Computed values

Within HSE06, RbTiF4 in Cmcm is found to have a calculated smallest direct gap of 3.45 eV. Within r2SCAN+U+rVV10, Br₇KTi₂ in P2₁/m is found to have a calculated smallest direct gap of 1.86 eV. orthorhombic Cu<sub>2</sub>ZnSiS<sub>4</sub> (at the r2SCAN geometry) was studied in CAM-B3LYP, where its calculated smallest direct gap equals 5.52 eV. Measurements on it find a smallest direct gap of 3.48 eV (wurtz-stannite, single crystal, E parallel to c, extrapolated to 0 K, piezoreflectance). Ga3AlN4 in Cm was studied in B3LYP, where its calculated smallest direct gap equals 3.98 eV, its calculated SOC-corrected band gap equals 3.98 eV, its ρ equals 5.33 g/cc and its signed distance to the hull of all other phases (positive above) equals 5 meV/atom. As measured, Ga3AlN4 (alloy, P63mc) has a band gap of 3.95 eV (film, 106 nm, 300 K, spectroscopic ellipsometry). triclinic NaTi<sub>4</sub>O<sub>8</sub> in P-1, No. 2 was studied in HSE06, where its calculated smallest direct gap equals 1.06 eV. Within HSE06, trigonal Tl<sub>3</sub>ScSi<sub>2</sub>Te<sub>6</sub> in P-31c, No. 163 is found to have a calculated smallest direct gap of 1.68 eV. rhombohedral CuScOS in R-3m, No. 166 was studied in r2SCAN, where its calculated smallest direct gap equals 1.93 eV. Within HSE06, tetragonal Cd<sub>2</sub>AsI in I-42d, No. 122 is found to have a calculated smallest direct gap of 1.49 eV and a calculated SOC-corrected band gap of 1.32 eV.